Calculated properties

With r2SCAN+rVV10, we obtain for elpasolite ScKCs₂Cl₆ a ρ of 2.96 g/cm3, an energy relative to the most stable decomposition products of -5 meV/atom and a cohesive energy E_c of 3.94 eV atom⁻¹. With PBE, we obtain for NiAs-type VP (P63/mmc) a bulk modulus B_0 of 170 GPa. Calculations on Sr3Mg3P4 (Cmc21) with HSE06 yield a calculated direct gap E_g^dir of 2.25 eV. As measured, ZnO (hexagonal) has a band gap of 3.3 eV (4 K, direct). With PBE0@PBE, we obtain for rocksalt ZnO (Fm3̄m) a calculated band gap of 3.4 eV. With r2SCAN, we obtain for LiNi2Si2 (I4/mmm) a ρ of 4.48 g/cm3, an energy relative to the most stable decomposition products of 49 meV/atom, a cohesive energy E_c of 4.43 eV atom⁻¹ and a Fermi-level density of states of 0.36 per eV per atom. In experiments on BN (F-43m) at ambient pressure, the C12 is 190 GPa. In experiments on BN (cubic (c-BN), F-43m) at ambient pressure, the C11 is 820 GPa. In experiments on BN (cubic, F-43m) at ambient pressure, the shear modulus is 409 GPa and the Young's modulus is 850 GPa (ceramic, 298 K). With PBEsol, we obtain for c-BN (P = 2 GPa) a reciprocal of the direction-averaged inverse hole effective mass of 0.517 m_e, a Hill shear modulus of 391.8 GPa, a modulus of elasticity (Hill average) of 882.2 GPa, a C11 of 801.5 GPa and a C12 of 188.6 GPa. Experimentally, CaCl2 (Pnnm) has a band gap of 10.5 eV (single crystal, XPS and quantum yield). Calculations on CaCl2 (P42/nmc) with DD-r2SCANH yield a calculated band gap of 8.0 eV. With r2SCAN, we obtain for Co₄Cu₃AgO₁₂ (Im3̄) a V/N of 9 Å^3/atom. With r2SCAN, with polar phonons by Feynman's polaron, we obtain for HfS2 (Fd-3m) an effective mass of the large electron polaron of 0.436 m_e and a phonon-renormalized hole mass (Fröhlich polaron) of 1.290 m_e. With MACE-MPA-0 (machine-learned potential), we obtain for Sn₂PdAg (P3̄m1) (remark: without LO-TO splitting) a highest phonon wavenumber at q = 0 (without LO–TO splitting) of 174 cm^-1. With rev-vdW-DF2, we obtain for a freestanding sheet of paralaurionite (HPbOCl) (1-layer-thick film) a cleavage energy E_cl of 0.4 J m⁻². Calculations on Hg₃Li₈S₆ (C2) with r2SCAN yield a ρ of 4.41 g/cm3, an energy relative to the most stable decomposition products of 38 meV/atom and a cohesive energy E_c of 2.95 eV atom⁻¹. With r2SCAN, we obtain for Nb₂TaTi (P4mm) (at the lattice parameters of TiTaMo₂) a resistivity–mean free path product in the basal plane of 4.288 10⁻¹⁶ Ω m² and a bulk resistivity × MFP, c direction of 6.515 10⁻¹⁶ Ω m². Calculations on Ga₃BeZr₄Hf₂ (Amm2) with r2SCAN yield a ρ of 8.12 g/cm3, an energy relative to the most stable decomposition products of 26 meV/atom, a cohesive energy E_c of 5.24 eV atom⁻¹ and a Fermi-level density of states of 0.65 per eV per atom. Calculations on a freestanding sheet of GaS with PBEsol yield a calculated band gap of 2.5 eV. Calculations on Be₂SO₄F₂ (I4̄2d) with DD-r2SCANH yield a minimum direct energy gap less the fundamental gap with the dielectric-dependent hybrid DD-r²SCANH of 0.06 eV. With PET-OMat-S (machine-learned potential), we obtain for AuZn₂Ge (F4̄3m) (remark: doubtful: the cell is unstable against strain in DFT) a C11 of 60.29 GPa, a C12 of 87.63 GPa and a C44 of -12.77 GPa. With r2SCAN+rVV10, we obtain for CaRbBrCl₂ (P4mm) a calculated band gap of 5.3 eV. With r2SCAN+rVV10, we obtain for KLiAs2 (C2221) a ρ of 3.19 g/cm3 and a cohesive energy E_c of 2.75 eV atom⁻¹. Calculations on Pd₂LuGd (Fm3̄m) with r2SCAN yield a highest magnetic moment on any atom of 7.09 μ_B, a spontaneous magnetization of 0.00 T, a Fermi-level spin polarization magnitude of 0.0 % and a magnetic energy difference ΔE = E_other − E_FM (lowest-energy other order) of -8 meV per magnetic atom. With r2SCAN+U+rVV10, we obtain for MnPoBr₆ (Fdd2) a V/N of 32 Å^3/atom. Calculations on Al₂InSb₂As (I4̄m2) with GW (G₀W₀@PBE) yield a calculated band gap of 1.0 eV. Calculations on RbKAl2Si2 (Pmma) with r2SCAN yield a ρ of 2.49 g/cm3, a cohesive energy E_c of 3.15 eV atom⁻¹ and a Fermi-level density of states of 0.154 per eV per atom. Calculations on InTi₂B₂ (P6̄m2) with PBE yield a bulk modulus B_0 of 147 GPa. Calculations on Al₂AgTe₃Br (Cm) with r2SCAN+rVV10 yield a ρ of 4.63 g/cm3, an energy relative to the most stable decomposition products of 39 meV/atom and a cohesive energy E_c of 3.36 eV atom⁻¹. With HSE06, we obtain for TcCoDy₂O₆ (P2₁/c) a ρ of 8.27 g/cm3. Calculations on Al₃NiCoRu (P4mm) with LDA yield a V/N of 12 Å^3/atom. With PBEsol, we obtain for ordered Nb₀.₂₅Ta₀.₇₅ (P4/mmm) a min. optical phonon freq. at Γ (imag. as negative) of 99.38 cm^-1, a basal-plane resistivity due to electron-phonon scattering at 300 K of 14.53 uOhm cm, a phonon-limited resistivity along the c axis at 300 K of 14.09 uOhm cm, an electron-phonon coupling strength λ of 1.012 and an electronic MFP λ_e (T = 300 K) of 3.282 nm. Calculations on Pb₃TeSe₂ (P3̄m1) with r2SCAN+rVV10 yield a magnetic moment of 0.0 μB/atom. With PBE, we obtain for AuSrBaAs (F4̄3m) a ρ of 6.83 g/cm3, an energy relative to the most stable decomposition products of 25 meV/atom and a cohesive energy E_c of 3.34 eV atom⁻¹. Calculations on a freestanding sheet of rhombohedral WS₂ (N = 3 layers) with rev-vdW-DF2 yield a cleavage energy E_cl of 0.4 J m⁻². Calculations on W₂RhTa (P4/mmm) with PBEsol yield a V/N of 16 Å^3/atom.